DFT results

When tetragonal ZrIr4Zn2Sn [#123] is calculated with DFT-r2SCAN, the absorption cross section per unit volume of a small sphere in water from 400 to 700 nm is 12 μm²/μm³ and the absorption cross section per unit volume of a small sphere in water from 700 to 1350 nm is 4.8 μm²/μm³.
We ran DFT-r2SCAN on monoclinic Ca2Ni2Ir [#15] and found that its absorption cross section per unit volume of a small sphere in water from 400 to 700 nm is 18 μm²/μm³ and its absorption cross section per unit volume of a small sphere in water from 700 to 1350 nm is 5.6 μm²/μm³.
As measured, BaCdS2 (Pnma) has a volume of 26.38 Å³/atom (diffraction). When BaCdS2 [Pnma] is calculated with r2SCAN+rVV10, the atomic volume is 26.3 A^3/atom.
When triclinic C20H22Br2I2N8O4S2 [#2] is calculated with r2SCAN+rVV10 shifted to the HSE06 gap, the lowest photon energy with direct absorption coefficient α_dir ≥ 1 μm⁻¹ is 3.19 eV, the calculated offset of the absorption onset above the band gap is 0.03 eV, the direct-transition absorption coefficient α(589 nm) is 0.00 per μm and the ideal solar cell efficiency for a 0.5 μm thick absorber with direct absorption only is 2.5 %.
We ran r2SCAN+D3(BJ) on monoclinic C13H10N4O5 [#5] (under 1 GPa pressure) and found that its maximum distance from O to its first-shell neighbors is 1.234 Å and its dilatation ΔV/V is -5.117 %.
When thortveitite-type manganese(II) pyrophosphate is calculated with B3LYP, the calculated minimum vertical gap between the valence and conduction bands is 5.50 eV.
When Pt3Ga5Si [C2/c] is calculated with DFT-r2SCAN, the modulus of rigidity (G) is 22.7 GPa, the elastic modulus (E) is 64.5 GPa, the Poisson's coefficient ν is 0.42, the ρ_calc is 10.4 g/cm³, the K is 140 GPa and the universal elastic anisotropy index is 0.54.
When monoclinic C22H12Cl2 [#14] is calculated with r2SCAN+rVV10, the average Bader charge of C is -0.01 e, the average Bader charge of H is 0.06 e and the average Bader charge of Cl is -0.26 e.
We ran anisotropic Eliashberg theory in r2SCAN on rhombohedral ScTi3N4 [#166] and found that its anisotropic Migdal–Eliashberg critical temperature T_c calculated with r²SCAN is 6.1 K.
We ran r2SCAN+rVV10 on trigonal NaPbInCl6 [#163] and found that its average Bader charge of Na is 0.88 e, its average Bader charge of Pb is 1.39 e, its average Bader charge of In is 1.76 e and its average Bader charge of Cl is -0.67 e.
When LaMgZnGa2 [I-4m2] is calculated with DFT-r2SCAN, the intensity reflection coefficient at 450 nm is 56 %, the intensity reflection coefficient at 550 nm is 53 %, the intensity reflection coefficient at 633 nm is 55 % and the intensity reflection coefficient at 650 nm is 55 %.
We ran DFT-r2SCAN on Co2PdPtGe2 [P4mm] and found that its 3d-projected local density of states at the Fermi level per eV per cobalt atom is 0.43, its 4d-projected local density of states at the Fermi level per eV per palladium atom is 0.17, its 5d-projected local density of states at the Fermi level per eV per platinum atom is 0.15, its 4s-projected local density of states at the Fermi level per eV per germanium atom is 0.050 and its 4p-projected local density of states at the Fermi level per eV per germanium atom is 0.10.
When triclinic Mg3BiSb [#2] is calculated with r2SCAN+rVV10, the elastic constant C45 is 0.2 GPa, the elastic constant C46 is 0.0 GPa and the elastic constant C56 is -0.9 GPa.
We ran DFT-r2SCAN on rhombohedral Sc4Pd2CuAl [#166] and found that its plasma frequency ω_p is 3.84 eV, its Fermi-surface rms average of v_F is 4.26 ×10⁵ m/s, its bulk resistivity × electron mean free path is 14.9 ×10⁻¹⁶ Ω m², its minimum plasma frequency is 3.69 eV, its ħω_p (max) is 3.91 eV and its ρλ product along the best axis is 14.4 ×10⁻¹⁶ Ω m².
When a substitutional boron impurity at the nitrogen site (B_N) (site 1 of 5) in trigonal Ti3Cr3CN5 [#156] (site fraction 1/20) is calculated with DFT-HSE06 (remark: not the ground state; doubtful: the cell isn't fully relaxed), the density of states within about 0.4 eV of the Fermi energy is 0.140 states/eV per atom, the spin polarization ratio near the Fermi energy is -14.86 %, the net spin magnetisation per cell is 33.61 μB and the maximum site-projected spin moment is 2.657 μB.
We ran r2SCAN+rVV10 on trigonal SrCaMgBr6 [#163] and found that its energy above the convex hull is 31 meV/atom, its crystal binding energy relative to isolated atoms is 3.76 eV per atom and its ρ_calc is 3.68 g/cm³.
We ran DFT-HSE06 on orthorhombic Al2BAs3 [#44] (biaxially strained by -0.5% in the (100) plane) and found that its calculated electronic band gap is 1.44 eV.
When cubic CdS (100) with a C49 ZrSi2 (010) overlayer is calculated with r2SCAN+rVV10 with HSE06 band edges (remark: this method failed a lab check: a barrier's change between two metals on one substrate), the electron injection barrier is 0.08 eV and the hole injection barrier is 2.03 eV.
When the Ge 3d core level of monoclinic Ti2GeSi [#11] (reference: germanium, in space group 227) is calculated with DFT-r2SCAN, the binding energy relative to the Fermi level is 28.78 eV, the core-level shift is -0.58 eV, the initial-state contribution to the core-level shift is -0.34 eV and the final-state part of the XPS binding energy shift is -0.24 eV.
When triclinic C10H10N4PtS4 [#2] is calculated with r2SCAN+rVV10, the energy above the convex hull is 247 meV/atom, the crystal binding energy relative to isolated atoms is 4.75 eV per atom, the ρ_calc is 2.42 g/cm³ and the ΔH_f (incl. SOC) is 0.017 eV per atom.
When hexagonal Co7Pd [#187] (biaxially strained by +1% in the (10-10) plane) is calculated with TM, the calculated electronic band gap is 0.00 eV.
When tetragonal Rh6IrPd [#123] is calculated with DFT-r2SCAN, the plasma frequency ω_p is 6.81 eV, the Fermi-surface rms average of v_F is 4.65 ×10⁵ m/s, the bulk resistivity × electron mean free path is 5.37 ×10⁻¹⁶ Ω m², the minimum plasma frequency is 6.09 eV, the ħω_p (max) is 7.15 eV and the ρλ product along the best axis is 4.91 ×10⁻¹⁶ Ω m².
We ran r2SCAN + SOC on K2VAs2 [Ibam] and found that its orbital contribution to the V magnetic moment with spins oriented along the c axis is -0.038 μB and its orbital moment μ_L of V with magnetisation parallel to [140] is -0.013 μB.
When chalcopyrite-type BeSiP2 is calculated with optB86b-vdW, the atomic volume is 16.7 A^3/atom.
When monoclinic tantalum oxynitride [#12] is calculated with DFT-r2SCAN, the Fröhlich coupling constant α for electrons is 1.77, the electron polaron binding energy is 159 meV and the average LO phonon energy is 88 meV.
When holes in In2SiTe [I-42d] is calculated with HSE06 + SOC, the (S²σ/τ)_max at T = 300 K subject to abs(S) ≥ 100 μV/K is 6.0 ×10¹⁰ W/(m K² s) and the (S²σ/τ)_max at T = 600 K subject to abs(S) ≥ 100 μV/K is 22 ×10¹⁰ W/(m K² s).
We ran DFT-r2SCAN on monoclinic Cu3PdO6 [#10] and found that its Cu 3d electron count per atom (filled states) is 9.0, its centroid of the occupied Cu 3d PDOS (E_F = 0) is -3.33 eV, its Pd 4d electron count per atom (filled states) is 7.9, its centroid of the occupied Pd 4d PDOS (E_F = 0) is -4.10 eV, its O 2p electron count per atom (filled states) is 4.9 and its centroid of the occupied O 2p PDOS (E_F = 0) is -3.93 eV.
When monoclinic Co2NiPt8 [#12] is calculated with DFT-r2SCAN, the absolute value of eQV_zz/h at the nickel nucleus is 16.0 MHz and the maximum nickel nuclear quadrupole resonance (NQR) frequency is 8.80 MHz.
We ran DFT-r2SCAN on BaSr3Zn [Pm-3m] and found that its slope of ln(magnetic moment) vs. ln(volume) is -0.02 and its K is 14.7 GPa.
We ran DFT-r2SCAN on Sr3Mg2Sn4 [C2/m] and found that its B_0 is 38 GPa.
When SmCoC2 [Amm2] is calculated with DFT-r2SCAN, the interband part of Im ε(ω) at a photon energy of 0.5 eV is 5.9, the interband part of Im ε(ω) at a photon energy of 0.75 eV is 14, the interband part of Im ε(ω) at a photon energy of 1 eV is 24, the interband part of Im ε(ω) at a photon energy of 1.25 eV is 20, the interband part of Im ε(ω) at a photon energy of 1.5 eV is 16 and the interband part of Im ε(ω) at a photon energy of 2 eV is 10.
When rhombohedral PbCd(BO3)2 [#148] is calculated with DFT-r2SCAN, the energy above the convex hull is 0.0 meV/atom, the crystal binding energy relative to isolated atoms is 5.23 eV per atom, the ρ_calc is 6.42 g/cm³ and the ΔH_f (incl. SOC) is -1.868 eV per atom.